Simulation summary

With r2SCAN, we obtain for a dilute solid solution of zinc in niobium copper silicide (Nb4CuSi) in P4/mcc, #124 (remark: it replaces Cu) a heat of solution ΔH_sol at the solubility limit of 0.00 eV and a volume difference relative to the pure host of 2.0 Å³ per solute atom.
Calculations on a neutral Mn monovacancy in intermetallic ZrMnPt2 in P4/mmm, #123 (32-atom supercell, referenced to the pure elements) with r²SCAN+rVV10 (remark: doubtful: it includes the strain energy of another functional's geometry) yield a defect formation enthalpy ΔHf of 1.32 eV.
Calculations on intermetallic RbKAl2Sn2 in P4mm, #99 with r2SCAN yield a N(EF) of 0.18 per eV per atom.
Calculations on CaRu2P2 in I4/mmm with r²SCAN+rVV10 yield a mass per unit volume of 6.35 g/cm3, a signed distance to the hull of all other phases (positive above) of -155 meV atom⁻¹, a crystal binding energy relative to isolated atoms of 5.56 eV atom⁻¹ and a density of states at the Fermi level of 0.25 per eV per atom.
With r²SCAN with HSE06 band edges, we obtain for a native N interstitial in γ-Ge3N4 in Fd-3m, #227 (remark: further charges may be stable) an unpaired-electron count n_unp at a net charge of +3 of 0.00, an unpaired-electron count n_unp at a net charge of +2 of 1, an unpaired-electron count n_unp at a net charge of +1 of 0.00, an unpaired-electron count n_unp at a net charge of 0 of 1 and an unpaired-electron count n_unp at a net charge of -1 of 0.00.
Calculations on 2H-CuScO2 in P63/mmc, #194 with r2SCAN yield a Cu-site Vzz of -8.52 ×10²¹ V/m², a η of the EFG at Cu of 0.00, a Cu NQCC (absolute value) of 45.3 MHz, a highest ν_NQR(Cu) of 22.6 MHz, a Sc-site Vzz of 3.81 ×10²¹ V/m² and a η of the EFG at Sc of 0.00.
With HSE06, we obtain for CaZn2Ga4 in I4/mmm (remark: without LO-TO splitting) a highest Γ-point phonon frequency of 292 cm^-1.
Calculations on CaMg3Pd2 in P6/mmm with r2SCAN yield a lightness (L*) of 90, a CIELAB a* of -4, a yellowness (b*) of 21 and a C*ab of 21.
Calculations on chromium osmium oxide (CrOsO4) in I41md, #109 with r²SCAN+U yield a min(E_non-FM) − EFM of -54 meV per magnetic atom.
Calculations on intermetallic TaNbAl in I4mm, #107 with PBEsol+DMFT yield a largest long-lived d-shell local moment in the paramagnetic state of 0.151 μB, a largest instantaneous d-shell magnetic moment of 1.739 μB and a quasiparticle mass enhancement of 1.059.
Calculations on dhcp Pd in P63/mmc, #194 with r2SCAN yield a resistivity–mean free path product along the worst axis of 8.22 ×10⁻¹⁶ Ω m² and a current spin polarization of 3 %.
Calculations on WCu2Al in P4mm with PBEsol yield a N(E) within ~0.2 eV of EF of 0.375 states/eV per atom, a mean Fermi velocity ⟨vF⟩ of 5.283 10⁵ m/s, a polycrystalline shear modulus in the Voigt-Reuss-Hill approximation of 75.49 GPa, an E_VRH of 199.6 GPa, a single-crystal elastic constant C11 of 314.6 GPa and a single-crystal elastic constant C12 of 116.5 GPa.
Calculations on calcium manganese oxide (Ca5MnO6) in C2/m, #12 with r²SCAN+U yield a shear modulus μ of 76.3 GPa, an E of 189 GPa, a Poisson ratio of 0.24, a mass per unit volume of 3.66 g/cm3, a bulk modulus of 122 GPa and a universal elastic anisotropy index of 0.01.
Calculations on strontium hafnium fluoride (SrHfF6) in Fm-3m, #225 (initial space group R-3) with rev-vdW-DF2 yield a volume of 21.8 Å³ per atom. In experiments on SrHfF6 (P21/c), the volume is 15.94 Å³/atom (293 K, diffraction).
With PBEsol, we obtain for S substituting for O (site 2 of 2) in 9R-BaRuO3 in R-3m (1 in 18) a substitution energy E_sub of 2.27 eV.
With r2SCAN, we obtain for cesium rubidium gadolinium fluoride (Cs2RbGdF6) in P21/c, #14 a NV (300 K) of 2.5e+21 cm⁻³, a valence-band separation Ev1 − Ev2 within the VBM spin channel of 0.00 eV and an absolute energy difference between the majority- and minority-spin VBMs of 0.85 eV.